Computed values

## CoYSi$_2$ (space group Cmcm)
rVV10 results
density of states within about 0.2 eV of the Fermi level: 0.524 states/eV per atom

## Al$_2$AuPd (space group P-3m1), with the lattice vectors of PdAuIn$_2$
LAK results
remark: doubtful: this method may have relaxed the cell to another structure than the given one
density of states within about 0.2 eV of the Fermi level: 0.295 states/eV per atom
mean Fermi velocity: 9.187 10⁵ m/s

## PdCo$_5$ (space group P-3m1), at p = 10 GPa
PBEsol results
density of states within about 0.2 eV of the Fermi level: 1.056 states/eV per atom
spin polarisation near the Fermi level: -69.26 %
largest spin moment on one atom: 1.737 μB

## Mg2NiAu4 (space group I4/mmm)
r2SCAN results
density of states within about 0.2 eV of the Fermi level: 0.307 states/eV per atom

## VIr3 (space group Pm-3m), at 2 GPa
HISS+SOC results
density of states within about 0.2 eV of the Fermi level: 0.307 states/eV per atom
mean Fermi velocity: 6.678 10⁵ m/s
shear modulus (Hill average): 268.3 GPa
Young's modulus (Hill average): 655.3 GPa
elastic constant C11: 661.5 GPa
elastic constant C12: 257.4 GPa

## Ti3S3Se2Te (space group R3), at 0.5 GPa
PBEsol results
density of states within about 0.2 eV of the Fermi level: 0.330 states/eV per atom

## Ti$_2$InC (space group R3m), with the lattice vectors of MgTi$_2$C
r2SCAN results
density of states within about 0.2 eV of the Fermi level: 0.354 states/eV per atom
mean Fermi velocity: 4.027 10⁵ m/s

## L10 FeNi (space group P4/mmm), under +2.25% shear between [100] and [001]
r2SCAN results
density of states within about 0.2 eV of the Fermi level: 0.608 states/eV per atom
mean Fermi velocity: 5.248 10⁵ m/s
spin polarisation near the Fermi level: -56.14 %
largest spin moment on one atom: 2.929 μB
energy relative to the unstrained cell: 1.962 meV/atom
shear stress: 2.595 GPa
measured: unstrained FeNi (alloy, Fm-3m): ordered moment = 2.6 μB (for Fe, neutron diffuse scattering)